Computed values

At the DFT (r2SCAN) level, monoclinic Ba₂Pd₆InGe (C2/m) shows an abs(CQ) for In of 468 MHz, an In NQR frequency ν_NQR (highest line) of 77.9 MHz, a principal EFG component Vzz at the Ge site of -11.5 ×10²¹ V/m², an asymmetry parameter of the electric field gradient at Ge of 0.07, an abs(CQ) for Ge of 54.6 MHz and a Ge NQR frequency ν_NQR (highest line) of 9.10 MHz. According to r2SCAN+U+rVV10, CuPdBr4 (C2/m) has an energy above the convex hull of 27 meV per atom and a calculated density of 5.13 g/cm^3. According to DFT (r2SCAN), neutral V_Cd in monoclinic HgCd₅O₆ (C2/m) (2d position, fractional coordinates 0, 0.5, 0.5, Cd-rich chemical potential) has an unrelaxed defect formation energy of 5.26 eV. In experiments on FeCo2Sn (Fm-3m), the saturation moment per atom is 1.295 μB (film, 5 K, magnetometry). At the DFT (PBEsol) level, tetragonal FeCo₂Sn (P4/mmm) (-1.6% equibiaxial strain in (001)) shows a total magnetic moment per atom of 1.3 μB per atom. At the DFT (r2SCAN) level, BaRh3B2 (P6/mmm) (+1% biaxial strain in the (0001) plane) (remark: without LO-TO splitting) shows a highest Γ-point phonon frequency of 539 cm^-1. At the DFT (r2SCAN) level, orthorhombic Fe₂Pd₆Ge (Fmmm) shows an ωp of 4.69 eV, a √⟨v_F²⟩ of 5.30 ×10⁵ m/s, a product of electrical resistivity ρ and carrier mean free path λ of 13.9 ×10⁻¹⁶ Ω m², a minimum plasma frequency of 4.55 eV, an ωp,max of 4.76 eV and a ρ × λ (best axis) of 12.5 ×10⁻¹⁶ Ω m². At the DFT (r2SCAN) level, orthorhombic PtCu₄Au (Immm) shows a cell volume per atom of 13 Å³/atom. According to r2SCAN+rVV10, monoclinic Sc₅ZrSb₆ (C2/m) has an ε2^inter(0.5 eV) of 7.9, an ε2^inter(0.75 eV) of 12, an ε2^inter(1 eV) of 11, an ε2^inter(1.25 eV) of 12, an ε2^inter(1.5 eV) of 13 and an ε2^inter(2 eV) of 16. According to r2SCAN with HSE06 band edges, Zn vacancy in ZnBeSi2N4 (I-4) (in the growth that favours it most) has a defect formation energy ΔHD,q (q = +4, EF = EV) of 3.79 eV, a defect formation energy ΔHD,q (q = +2, EF = EV) of 4.54 eV, a defect formation energy ΔHD,q (q = -1, EF = EV) of 6.49 eV and a defect formation energy ΔHD,q (q = -2, EF = EV) of 8.69 eV. At the rVV10 level, a slab cut parallel to the (001) plane of BaCaSn (thickness ≈ 10 Å, Sr substituted for the outermost Ba) shows a conduction band minimum below the vacuum level of 2.7 eV. According to r2SCAN+rVV10, rhombohedral HgIn₄As₄Se (R3m) (calculated at 300 K) has a cutoff frequency for 50% of the phonon heat transport in 100 nm grains of 53 cm^-1 and a cutoff frequency for 90% of the phonon heat transport in 100 nm grains of 114 cm^-1. According to DFT (PBEsol), CsBrF2 (R-3m) (+0.75% biaxial strain in the (0001) plane) has a theoretical Eg^dir of 3.204 eV.